DFT results

formula  space group  system  functional  remark  result  experiment
CrWN$_{2}$  #38  -  r²SCAN  -  net magnetic moment μ 0.00 μB/atom  -
CaAg$_{5}$Ga$_{7}$  #44  -  r²SCAN  -  volume-specific absorption cross-section σ$_{abs}$/V of a small sphere in H₂O (400–700 nm) 11 μm²/μm³; volume-specific absorption cross-section σ$_{abs}$/V of a small sphere in H₂O (700–1350 nm) 2.6 μm²/μm³  -
K$_{0.5}$Na$_{0.5}$NbO$_{3}$/BaTiO$_{3}$ heterostructure, coherently strained to (001)-oriented K$_{0.5}$Na$_{0.5}$NbO$_{3}$  -  -  a dielectric-dependent hybrid + spin-orbit coupling  -  valence band offset E$_{v}$(K$_{0.5}$Na$_{0.5}$NbO$_{3}$) − E$_{v}$(BaTiO$_{3}$) -0.288 eV; calculated bandgap of K$_{0.5}$Na$_{0.5}$NbO$_{3}$ 3.067 eV; calculated bandgap of BaTiO$_{3}$ 3.198 eV  -
antimony telluroiodide (SbTeI)  #62  -  optB86b-vdW  -  formation energy from the elements -0.23 eV atom⁻¹  SbTeI (C2/m): formation enthalpy = -55.9 kJ/mol (at 298 K, by electromotive force measurements)
CaNi$_{4}$O$_{8}$  #166  -  r2SCAN+U  -  maximum integrated spin magnetization within an atomic sphere 1.68 Bohr magnetons  -
cadmium metastannate (CdSnO$_{3}$)  #161  (11$\bar{2}$0) slab, 5.5 Å film  HISS+SOC  -  calculated energy gap 3.23 eV  bulk CdSnO3 (Pnma): band gap = 3.0 eV (powder)
Sr2CrWO6  I4/mmm  -  r2SCAN+U shifted to the HSE06 gap  -  n$_{∞}$ 2.30; high-frequency dielectric constant ε$_{∞}$ 5.31; index of refraction at 589 nm 2.46; optical anisotropy Δn in the long-wavelength limit 0.061; Δn(589 nm) 0.067; optical absorption edge at 1 μm⁻¹ (direct transitions only) 2.70 eV  -
VRuCoAg  Pmmm  -  GGA-PBEsol  doubtful  near-Fermi-level density of states (DOS, window half-width ≈ 0.2 eV) 0.737 states/eV per atom; average band velocity magnitude at E$_{F}$ 2.651 10⁵ m/s; spin polarisation in the vicinity of the Fermi level -54.86 %; G$_{H}$ 110.0 GPa; Hill-averaged Young's modulus 283.0 GPa; largest atomic spin magnetic moment 1.078 Bohr magnetons  -
Sr$_{2}$BaGa  #99  -  MS1  -  mean atomic volume 44.7 Å³/atom  -
Fr$_{4}$RhO$_{4}$  #12  -  r2SCAN+rVV10 shifted to the HSE06 gap  -  index of refraction at 34° to the a-axis for a wavelength of 589 nm 1.96; refractive index along the b axis at 589 nm 2.34; n(589 nm) at 53° from c 2.36  -
SbP$_{2}$O$_{6}$F  #15  -  r²SCAN  has imaginary modes; without LO-TO splitting  top zone-centre optical mode 1306 cm⁻¹  -
beta-gallium(III) selenide  -  N$_{i}$  r²SCAN  -  E$_{bind}$ (single N interstitial) -2.61 eV; V(host + one N atom) − V(host) 15.6 Å³; M$_{tot}$(host cell + one N atom) − M$_{tot}$(host cell) 1 Bohr magnetons  -
MnOF  #74  at 300 K  r2SCAN+U  -  lattice thermal conductivity 10 W/m-K; monoisotopic lattice thermal conductivity 10 W/m-K; κ$_{ph}$ with boundary scattering for 100 nm grains 7.4 W/m-K; lattice thermal diffusivity 4.0 mm²/s; C$_{V}$ per unit volume 2.61 MJ/(m³ K); heat-capacity-weighted anharmonic linewidth (% of frequency) 2.9  -
beryllium aluminum silicate (Be$_{3}$Al$_{2}$Si$_{6}$O$_{18}$)  #192  -  r²SCAN  -  rms displacement of Be along c at 298 K 0.073 Å; square root of the mean-square displacement (MSD) of Be along an axis normal to c at 298 K 0.074 Å; rms displacement of Al along c at 298 K 0.061 Å; square root of the mean-square displacement (MSD) of Al along an axis normal to c at 298 K 0.060 Å; rms displacement of Si along c at 298 K 0.057 Å; square root of the mean-square displacement (MSD) of Si along an axis normal to c at 298 K 0.054 Å  -
magnesium bromide chloride (MgBrCl)  #11  -  r2SCAN+rVV10  -  energy above the convex hull 6 meV atom⁻¹; cohesive energy of the solid 3.50 eV atom⁻¹; mass density 3.15 g/cm³  -
SrNiRhP2  I-4m2  -  r²SCAN  -  partial DOS of Sr 4d states at E$_{F}$ per eV and Sr atom 0.42; partial DOS of Ni 3d states at E$_{F}$ per eV and Ni atom 0.98; partial DOS of Rh 4d states at E$_{F}$ per eV and Rh atom 0.95; partial DOS of P 3p states at E$_{F}$ per eV and P atom 0.51  -
PdAu2In  I-4m2  -  r²SCAN  -  formation energy from the elements -0.30 eV atom⁻¹  -
Li$_{10}$PbSi$_{2}$O$_{10}$  #12  -  HSE  -  calculated smallest direct gap 4.01 eV; calculated E$_{g}$^SOC 3.87 eV; calculated E$_{g}$^dir (with SOC) 3.87 eV  -
Co$_{3}$Ni$_{2}$Rh  #70  -  r²SCAN  -  free-carrier plasma frequency 5.47 eV; rms Fermi velocity ⟨v_F²⟩^(1/2) 4.06 ×10⁵ m/s; bulk resistivity × electron mean free path 9.16 ×10⁻¹⁶ Ω m²; lowest plasma frequency ω$_{p}$ 5.32 eV; ω$_{p}$,max 5.56 eV; resistivity × MFP along the best axis 8.56 ×10⁻¹⁶ Ω m²  -
CaPtTeO$_{6}$  #149  -  r2SCAN shifted to the HSE06 gap  -  n$_{o}$(589 nm) 2.16; refractive index for 589 nm light polarised parallel to the c-axis 1.95  -
HfTi$_{2}$N$_{4}$  #62  -  r²SCAN  -  net magnetic moment μ 0.00 μB/atom  -
CuGa$_{2}$O(SeO$_{3}$)$_{3}$  #53  -  r²SCAN  has imaginary modes; without LO-TO splitting  top zone-centre optical mode 882 cm⁻¹  -
Y$_{5}$Al$_{2}$Te  #140  -  r²SCAN  -  net magnetic moment μ 0.37 μB/atom  -
Au$_{4}$SnSb  #12  -  r²SCAN  -  DOS at the Fermi level (SOC included) 0.38 per eV per atom  -
Pr2ZrS5  Pnma  -  HSE  4f levels left out  calculated smallest direct gap 1.81 eV  -
Mg$_{6}$Sn$_{2}$Si  #71  -  HSE06 + spin-orbit coupling  -  intrinsic σ/τ along the a axis at 300 K 0.017 ×10¹⁸ per Ω m s; intrinsic σ/τ along the a axis at 600 K 0.75 ×10¹⁸ per Ω m s; intrinsic σ/τ along the a axis at 900 K 3.7 ×10¹⁸ per Ω m s; σ$_{bb}$/τ at zero doping and T = 300 K 0.0089 ×10¹⁸ per Ω m s; σ$_{bb}$/τ at zero doping and T = 600 K 0.51 ×10¹⁸ per Ω m s; σ$_{bb}$/τ at zero doping and T = 900 K 2.7 ×10¹⁸ per Ω m s  -
BaMnFeP$_{2}$  #119  -  r2SCAN+rVV10  doubtful: the cells may be in different spin or electronic states, so their differences needn't come from the stated change  mean atomic volume 19.1 Å³/atom  -
VMoNi$_{12}$In$_{2}$  #139  -  GGA-PBEsol  -  mean atomic volume 11.8 Å³/atom  -
GaSeF  #160  at 6 GPa  rVV10  -  min. optical phonon freq. at Γ (imag. as negative) 126.4 cm⁻¹  -
Ge4Si3H2Se3Cl6  P21/c  -  r2SCAN+rVV10  -  calculated energy gap 0.91 eV  -
KNa$_{2}$CrH$_{6}$  #14  -  r²SCAN  -  mean local plus induced spin moment per Cr atom 3 Bohr magnetons  -
Cu$_{4}$Hf$_{2}$Te$_{5}$S  #8  -  SCAN+rVV10  doubtful: it includes the strain energy of another functional's geometry  formation energy from the elements -0.59 eV atom⁻¹  -